Simulation summary

Formula  Symmetry  Case  Theory  Result  measured
tetragonal BeCa₂Ge₂O₇  P4̄2₁m  -  DFT-r2SCAN  entropy of lattice vibrations at 50 K 16 J/(mol K); entropy of lattice vibrations at 100 K 55 J/(mol K); entropy of lattice vibrations at 200 K 143 J/(mol K); entropy of lattice vibrations at 298 K 218 J/(mol K); entropy of lattice vibrations at 600 K 390 J/(mol K); entropy of lattice vibrations at 1000 K 533 J/(mol K)  -
antiferroelectric O₃PbZr  -  -  DFT-r2SCAN  average atomic volume at 300 K 14.50 Å3/atom; density ρ at T = 300 K 7.94 g/cm³; bulk modulus K0 in the static approximation 123 GPa; bulk modulus B at 0 K 120 GPa; bulk modulus B at 300 K 118 GPa; Cp(300 K) 105.5 J/(mol K)  volume 14.25 Å³/atom (300 K, diffraction), density 8.3 g/cm³, bulk modulus 154 GPa (orthorhombic (I), K0' fixed at 4, Birch-Murnaghan fit, X-ray diffraction)
ThCr2Si2-type BaRh2As2  I4/mmm  -  DFT-r2SCAN  energy above the hull (EAH) 0.0 meV/atom; crystal binding energy relative to isolated atoms 4.67 eV atom⁻¹; DOS(EF) 0.65 per eV per atom; bare Sommerfeld coefficient 7.70 mJ/(mol K²); mass per unit volume 7.65 g/cm³  -
tetragonal Al₂GaZn₉  P4/mmm  -  DFT-r2SCAN  energy above the hull (EAH) 48 meV/atom; crystal binding energy relative to isolated atoms 1.89 eV atom⁻¹; DOS(EF) 0.29 per eV per atom; bare Sommerfeld coefficient 8.3 mJ/(mol K²); mass per unit volume 6.60 g/cm³  -
tetragonal Ni₅PSi  P4/mmm  -  DFT-r2SCAN  energy above the hull (EAH) 0.0 meV/atom; crystal binding energy relative to isolated atoms 4.97 eV atom⁻¹; DOS(EF) 0.60 per eV per atom; bare Sommerfeld coefficient 9.94 mJ/(mol K²); mass per unit volume 7.66 g/cm³  -
monoclinic Ba₂CaSn₂  C2/m  -  DFT-r2SCAN  energy above the hull (EAH) 71 meV/atom; crystal binding energy relative to isolated atoms 3.30 eV atom⁻¹; DOS(EF) 0.08 per eV per atom; bare Sommerfeld coefficient 0.90 mJ/(mol K²); mass per unit volume 4.65 g/cm³; formation enthalpy with spin-orbit coupling -0.765 eV atom⁻¹  -
triclinic Co₃Fe₂Pt  P1̄  -  DFT-r2SCAN  energy above the hull (EAH) 128 meV/atom; crystal binding energy relative to isolated atoms 4.95 eV atom⁻¹; DOS(EF) 0.63 per eV per atom; bare Sommerfeld coefficient 8.88 mJ/(mol K²); mass per unit volume 11.02 g/cm³; formation enthalpy with spin-orbit coupling -0.083 eV atom⁻¹  -
orthorhombic Ag₂CrF₅  Immm  -  r²SCAN+U  entropy of lattice vibrations at 50 K 32.8 J/(mol K); entropy of lattice vibrations at 100 K 85.6 J/(mol K); entropy of lattice vibrations at 200 K 173.6 J/(mol K); entropy of lattice vibrations at 298 K 238.4 J/(mol K); entropy of lattice vibrations at 600 K 367.2 J/(mol K); entropy of lattice vibrations at 1000 K 466.4 J/(mol K)  -
BiScO4  Cmmm  -  DFT-r2SCAN  entropy of lattice vibrations at 50 K 7.2 J/(mol K); entropy of lattice vibrations at 100 K 27.6 J/(mol K); entropy of lattice vibrations at 200 K 75.6 J/(mol K); entropy of lattice vibrations at 298 K 117.0 J/(mol K); entropy of lattice vibrations at 600 K 208.2 J/(mol K); entropy of lattice vibrations at 1000 K 281.4 J/(mol K)  -
orthorhombic Ga₅Mg₂Pt₃  Cmc2₁  -  DFT-r2SCAN  energy above the hull (EAH) 71 meV/atom; crystal binding energy relative to isolated atoms 4.07 eV atom⁻¹; DOS(EF) 0.43 per eV per atom; bare Sommerfeld coefficient 10.1 mJ/(mol K²); mass per unit volume 9.64 g/cm³; formation enthalpy with spin-orbit coupling -0.594 eV atom⁻¹  -
trigonal C₄Mo₂SiTi  P3m1  -  PBEsol+DMFT  Sommerfeld coefficient γ 4.648 mJ/(mol K²)  -
monoclinic Ag₄Ga₂Mg₃  C2/m  -  DFT-r2SCAN  energy above the hull (EAH) 27 meV/atom; crystal binding energy relative to isolated atoms 2.61 eV atom⁻¹; DOS(EF) 0.23 per eV per atom; bare Sommerfeld coefficient 4.95 mJ/(mol K²); mass per unit volume 6.64 g/cm³  -
cubic GaNi₂Ta  Fm3̄m  -  DFT-PBEsol  lowest ω_opt(Γ) (< 0 if imaginary) 139.8 cm-1; linear CTE α_avg (300 K) 11.15 ×10⁻⁶ K⁻¹; Gruneisen gamma at 300 K 2.303; constant-pressure heat capacity at 300 K 98.96 J/(mol K); entropy at 298.15 K 147.84 J/(mol K)  -
tetragonal AuMg₄Pt  P4/mmm  -  DFT-r2SCAN  energy above the hull (EAH) 73 meV/atom; crystal binding energy relative to isolated atoms 3.21 eV atom⁻¹; DOS(EF) 0.35 per eV per atom; bare Sommerfeld coefficient 4.92 mJ/(mol K²); mass per unit volume 6.46 g/cm³; formation enthalpy with spin-orbit coupling -0.549 eV atom⁻¹  -
GdVO3  Pnma  -  r²SCAN+U  heat capacity at 50 K and constant volume 14.0 J/(mol K); heat capacity at 100 K and constant volume 37.5 J/(mol K); heat capacity at 200 K and constant volume 77.0 J/(mol K); heat capacity at 298 K and constant volume 97.5 J/(mol K); heat capacity at 600 K and constant volume 116.5 J/(mol K); heat capacity at 1000 K and constant volume 121.5 J/(mol K)  heat capacity 98.4 J/(mol K) (298 K)
tetragonal Al₄FeRu₃  P4/mmm  -  PBEsol+DMFT  Sommerfeld coefficient γ 42.568 mJ/(mol K²)  -
LaSiAs3  Pbca  -  DFT-r2SCAN  energy above the hull (EAH) 48 meV/atom; crystal binding energy relative to isolated atoms 4.20 eV atom⁻¹; DOS(EF) 0.25 per eV per atom; bare Sommerfeld coefficient 3.00 mJ/(mol K²); mass per unit volume 5.46 g/cm³  -
K2Ag2F5  C2/m  -  DFT-r2SCAN  energy above the hull (EAH) 31 meV/atom; crystal binding energy relative to isolated atoms 3.34 eV atom⁻¹; DOS(EF) 0.13 per eV per atom; bare Sommerfeld coefficient 2.79 mJ/(mol K²); mass per unit volume 4.06 g/cm³  -
BaSr2  R-3m  -  DFT-r2SCAN  energy above the hull (EAH) 0.0 meV/atom; crystal binding energy relative to isolated atoms 1.89 eV atom⁻¹; DOS(EF) 0.78 per eV per atom; bare Sommerfeld coefficient 5.49 mJ/(mol K²); mass per unit volume 2.89 g/cm³  -
monoclinic F₁₁Mn₆O  C2  -  r²SCAN+U  entropy of lattice vibrations at 50 K 32 J/(mol K); entropy of lattice vibrations at 100 K 126 J/(mol K); entropy of lattice vibrations at 200 K 315 J/(mol K); entropy of lattice vibrations at 298 K 463 J/(mol K); entropy of lattice vibrations at 600 K 754 J/(mol K); entropy of lattice vibrations at 1000 K 979 J/(mol K)  -
monoclinic C₃Hf₂S₃Zr₄  C2/c  -  DFT-r2SCAN  energy above the hull (EAH) 1 meV/atom; crystal binding energy relative to isolated atoms 7.13 eV atom⁻¹; DOS(EF) 0.16 per eV per atom; bare Sommerfeld coefficient 4.7 mJ/(mol K²); mass per unit volume 7.73 g/cm³; formation enthalpy with spin-orbit coupling -1.531 eV atom⁻¹  -
half-Heusler MnNiSb  F-43m  -  DFT-r2SCAN  entropy of lattice vibrations at 50 K 7.2 J/(mol K); entropy of lattice vibrations at 100 K 29.7 J/(mol K); entropy of lattice vibrations at 200 K 69.3 J/(mol K); entropy of lattice vibrations at 298 K 96.6 J/(mol K); entropy of lattice vibrations at 600 K 147.3 J/(mol K); entropy of lattice vibrations at 1000 K 185.4 J/(mol K)  -
hexagonal AgGa₂PdTi₂  P6̄m2  at 12 GPa  PBEsol+DMFT  Sommerfeld coefficient γ 11.448 mJ/(mol K²)  -
Ba3SrNb2O9  P63/m  -  DFT-r2SCAN  heat capacity at 50 K and constant volume 86 J/(mol K); heat capacity at 100 K and constant volume 168 J/(mol K); heat capacity at 200 K and constant volume 262 J/(mol K); heat capacity at 298 K and constant volume 308 J/(mol K); heat capacity at 600 K and constant volume 354 J/(mol K); heat capacity at 1000 K and constant volume 366 J/(mol K)  -
VGaRu2  P4/mmm  -  PBEsol+DMFT  Sommerfeld coefficient γ 4.720 mJ/(mol K²)  -
orthorhombic AgIn₂Mg₅  Imm2  -  DFT-r2SCAN  energy above the hull (EAH) 50 meV/atom; crystal binding energy relative to isolated atoms 2.13 eV atom⁻¹; DOS(EF) 0.30 per eV per atom; bare Sommerfeld coefficient 5.60 mJ/(mol K²); mass per unit volume 4.46 g/cm³  -
V2Sn  I4/mmm  -  DFT-r2SCAN  lowest ω_opt(Γ) (< 0 if imaginary) 183.4 cm-1; linear CTE α_avg (300 K) 8.606 ×10⁻⁶ K⁻¹; Gruneisen gamma at 300 K 1.677; constant-pressure heat capacity at 300 K 70.98 J/(mol K); entropy at 298.15 K 85.11 J/(mol K)  -
Li3La3PbSn2  P-62m  -  DFT-r2SCAN  energy above the hull (EAH) 4 meV/atom; crystal binding energy relative to isolated atoms 3.64 eV atom⁻¹; DOS(EF) 0.05 per eV per atom; bare Sommerfeld coefficient 1.08 mJ/(mol K²); mass per unit volume 5.85 g/cm³; formation enthalpy with spin-orbit coupling -0.772 eV atom⁻¹  -
monoclinic Co₃Ga₃Ni₂  Pm  -  DFT-r2SCAN  energy above the hull (EAH) 52 meV/atom; crystal binding energy relative to isolated atoms 4.21 eV atom⁻¹; DOS(EF) 0.46 per eV per atom; bare Sommerfeld coefficient 8.72 mJ/(mol K²); mass per unit volume 8.88 g/cm³  -
tetragonal Pd₆SbV  P4/mmm  -  DFT-r2SCAN  energy above the hull (EAH) 27 meV/atom; crystal binding energy relative to isolated atoms 4.30 eV atom⁻¹; DOS(EF) 0.57 per eV per atom; bare Sommerfeld coefficient 10.72 mJ/(mol K²); mass per unit volume 10.92 g/cm³; formation enthalpy with spin-orbit coupling -0.321 eV atom⁻¹  -
tetragonal Co₂Ge₂Zr  I4/mmm  -  PBEsol+DMFT  Sommerfeld coefficient γ 10.095 mJ/(mol K²)  -
rhombohedral O₈SrTc₂  R3̄  -  DFT-r2SCAN  entropy of lattice vibrations at 50 K 36 J/(mol K); entropy of lattice vibrations at 100 K 97 J/(mol K); entropy of lattice vibrations at 200 K 197 J/(mol K); entropy of lattice vibrations at 298 K 272 J/(mol K); entropy of lattice vibrations at 600 K 430 J/(mol K); entropy of lattice vibrations at 1000 K 561 J/(mol K)  -